Computed values

Within r2SCAN+rVV10, C16H14N4O in P21, no. 4 is found to have an energy above the ground-state hull of 327 meV/atom, a cohesive energy (E_coh) of 5.02 eV per atom and a volumetric mass density of 1.39 g/cm³.
Within an estimate of Ce³⁺'s light (PBEsol ΔSCF and a learned potential's force constants, scaled to measurement), BaSrLaAlS5 in Ima2 is found to have an estimated Ce³⁺ 5d–4f photoluminescence (PL) energy of 2.60 eV.
Within r2SCAN+U, NiNb2O6 in P-1, no. 2 is found to have an elastic stiffness constant C24 of -3.7 GPa, an elastic stiffness constant C25 of -2.5 GPa, an elastic stiffness constant C26 of -11.2 GPa, an elastic stiffness constant C34 of 5.8 GPa, an elastic stiffness constant C35 of -3.5 GPa and an elastic stiffness constant C36 of -9.0 GPa.
Within r2SCAN+rVV10, P4S4(10-1) in P21/c, no. 14 is found to have a surface energy σ of 0.2 J/m2.
Within r2SCAN, La2Ag3In5 in Cmc21, no. 36 is found to have a cell volume per atom of 24 A^3/atom.
Within r2SCAN+rVV10, Se-As glass (41 at.% As, balance Se) (remark: a learned potential made the glass; this method failed its lab check; its conductivities tend to be low) is found to have an Allen–Feldman thermal conductivity κAF at T = 100 K of 0.140 W/mK, an Allen–Feldman thermal conductivity κAF at T = 150 K of 0.150 W/mK, an Allen–Feldman thermal conductivity κAF at T = 200 K of 0.154 W/mK, an Allen–Feldman thermal conductivity κAF at T = 250 K of 0.156 W/mK, an Allen–Feldman thermal conductivity κAF at T = 400 K of 0.159 W/mK and an Allen–Feldman thermal conductivity κAF at T = 500 K of 0.160 W/mK.
Within r2SCAN+U, a neutral vacancy on the bismuth sublattice (V_Bi) in triclinic BiNiO3 (Bi-rich chemical potentials, position 2i, (x, y, z) = (0.01, 0.45, 0.23)) is found to have a Δμ_tot of 1 μB.
Within r2SCAN, DyPd2Si in Pnma, no. 62 is found to have a Vzz(Pd) of -6.46 ×10²¹ V/m², an asymmetry parameter η of the Pd EFG tensor of 0.65, a magnitude of the Pd quadrupole coupling constant of 103 MHz, a highest pure quadrupole resonance frequency of palladium of 28.9 MHz, a Vzz(Si) of 1.90 ×10²¹ V/m² and an asymmetry parameter η of the Si EFG tensor of 0.75.
A thallium substitutional on lead (Tl_Pb) in PbB4O7 in Pmn21, no. 31 was studied in r2SCAN with HSE06 band edges, where its number of singly occupied orbitals in the +1 charge state equals 0.00, its number of singly occupied orbitals in the 0 charge state equals 1 and its number of singly occupied orbitals in the -1 charge state equals 0.00.
Sr4Al5 in P63/mmc, no. 194 was studied in r2SCAN, where its shear modulus of elasticity equals 25.7 GPa, its Young modulus equals 62.5 GPa, its Poisson's ratio σ equals 0.22, its volumetric mass density equals 3.12 g/cm³, its incompressibility K equals 36.8 GPa and its universal anisotropy equals 0.10.
Within BEEF-vdW, TiAl3 in P4/mmm, no. 123 is found to have a computed bandgap energy of 0.0 eV. In the lab, TiAl3 (phase not stated) shows a band gap of 0 eV (metallic, no gap).
ferroelectric perovskite CdTiO3 in Pna21, no. 33 was studied in HSE06, where its computed smallest direct gap equals 3.999 eV. In the lab, CdTiO3 (Pnma) shows a band gap of 2.8 eV (powder, diffuse reflectance).